DFT results

[PET-OMAD-S (machine-learned potential)] tetragonal CdMgP4Si2 in I-4, #82: min. optical phonon freq. at Γ (imag. as negative) = 79.12 cm-1, average linear thermal expansion coefficient at 300 K = 4.853 10⁻⁶/K, macroscopic Grüneisen parameter at 300 K = 0.668, molar heat capacity at constant pressure and 300 K = 169.60 J/(mol K), S at 298.15 K = 200.48 J/(mol K)
[DFT-r2SCAN] tetragonal CdN2Si in I-42d, #122: min. optical phonon freq. at Γ (imag. as negative) = 127.1 cm-1, average linear thermal expansion coefficient at 300 K = 3.840 10⁻⁶/K, macroscopic Grüneisen parameter at 300 K = 0.956, molar heat capacity at constant pressure and 300 K = 66.16 J/(mol K), S at 298.15 K = 65.88 J/(mol K)
[PET-OMAD-S (machine-learned potential)] orthorhombic indium aluminum nitride InAl4N5 in Imm2, #44: min. optical phonon freq. at Γ (imag. as negative) = 117.9 cm-1, average linear thermal expansion coefficient at 300 K = 3.231 10⁻⁶/K, macroscopic Grüneisen parameter at 300 K = 0.729, molar heat capacity at constant pressure and 300 K = 164.2 J/(mol K), S at 298.15 K = 133.4 J/(mol K)
[DFT-PBEsol] cubic tin phosphide Sn3P4 in P-43m, #215: min. optical phonon freq. at Γ (imag. as negative) = 69.79 cm-1, average linear thermal expansion coefficient at 300 K = 4.723 10⁻⁶/K, macroscopic Grüneisen parameter at 300 K = 0.395, molar heat capacity at constant pressure and 300 K = 159.46 J/(mol K), S at 298.15 K = 225.75 J/(mol K)
[PET-OMAD-S (machine-learned potential)] half-Heusler BiLiMg in F-43m, #216: min. optical phonon freq. at Γ (imag. as negative) = 197.4 cm-1, average linear thermal expansion coefficient at 300 K = 15.61 10⁻⁶/K, macroscopic Grüneisen parameter at 300 K = 0.986, molar heat capacity at constant pressure and 300 K = 70.89 J/(mol K), S at 298.15 K = 107.34 J/(mol K)
[DFT-PBEsol] orthorhombic intermetallic Ir2Rh in Immm, #71: min. optical phonon freq. at Γ (imag. as negative) = 132.0 cm-1, average linear thermal expansion coefficient at 300 K = 6.417 10⁻⁶/K, macroscopic Grüneisen parameter at 300 K = 2.376, molar heat capacity at constant pressure and 300 K = 74.13 J/(mol K), S at 298.15 K = 100.23 J/(mol K)
[DFT-r2SCAN] tetragonal CHf3N2 in I4/mmm, #139: min. optical phonon freq. at Γ (imag. as negative) = 130.3 cm-1, average linear thermal expansion coefficient at 300 K = 5.755 10⁻⁶/K, macroscopic Grüneisen parameter at 300 K = 1.739, molar heat capacity at constant pressure and 300 K = 118.26 J/(mol K), S at 298.15 K = 129.24 J/(mol K)
[DFT-PBEsol] hcp Ba in P63/mmc, started as hcp: min. optical phonon freq. at Γ (imag. as negative) = 27.87 cm-1, average linear thermal expansion coefficient at 300 K = 17.25 10⁻⁶/K, CTE perpendicular to c at 300 K = 16.70 10⁻⁶/K, CTE ∥ c at 300 K = 18.34 10⁻⁶/K, macroscopic Grüneisen parameter at 300 K = 0.588, molar heat capacity at constant pressure and 300 K = 26.18 J/(mol K) [experiment: heat capacity = 26.4 J/(mol K) (II, 298 K); Ba (Im-3m): linear thermal expansion coefficient = 18 10⁻⁶/K (273 to 373 K), linear thermal expansion coefficient = 18 10⁻⁶/K (350 K), linear thermal expansion coefficient = 20.6 10⁻⁶/K (298 K, CRC Handbook value); Ba (bcc, Im-3m): Grüneisen parameter = 0.86]
[PET-OMAD-S (machine-learned potential)] monoclinic gallium aluminum arsenide GaAlAs2 in P2/m, #10: min. optical phonon freq. at Γ (imag. as negative) = 37.07 cm-1, average linear thermal expansion coefficient at 300 K = 5.165 10⁻⁶/K, macroscopic Grüneisen parameter at 300 K = 0.568, molar heat capacity at constant pressure and 300 K = 91.92 J/(mol K), S at 298.15 K = 128.36 J/(mol K)
[DFT-r2SCAN] tetragonal S4SiSn in I-4, #82: min. optical phonon freq. at Γ (imag. as negative) = 95.74 cm-1, average linear thermal expansion coefficient at 300 K = 11.88 10⁻⁶/K, macroscopic Grüneisen parameter at 300 K = 0.511, molar heat capacity at constant pressure and 300 K = 129.06 J/(mol K), S at 298.15 K = 168.72 J/(mol K)
[PET-OMAD-S (machine-learned potential)] rhombohedral AsCa2I in R-3m, #166: min. optical phonon freq. at Γ (imag. as negative) = 58.92 cm-1, average linear thermal expansion coefficient at 300 K = 24.11 10⁻⁶/K, CTE perpendicular to c at 300 K = 16.24 10⁻⁶/K, CTE ∥ c at 300 K = 39.84 10⁻⁶/K, macroscopic Grüneisen parameter at 300 K = 1.575, molar heat capacity at constant pressure and 300 K = 99.32 J/(mol K)
[DFT-PBEsol] Ca2AuPd in P4/mmm: min. optical phonon freq. at Γ (imag. as negative) = 27.43 cm-1, average linear thermal expansion coefficient at 300 K = 19.14 10⁻⁶/K, macroscopic Grüneisen parameter at 300 K = 1.860, molar heat capacity at constant pressure and 300 K = 100.84 J/(mol K), S at 298.15 K = 179.84 J/(mol K)